| Element | First electron affinity (eV) |
|---|---|
| rhenium (Re) | 0.060 |
| astatine (At) | 2.42 |
| lanthanum (La) | 0.56 |
| oxygen (O) | 1.46 |
| manganese (Mn) | unbound |
| praseodymium (Pr) | 0.11 |
| chromium (Cr) | 0.68 |
| iridium (Ir) | 1.56 |
| terbium (Tb) | 0.13 |
| indium (In) | 0.38 |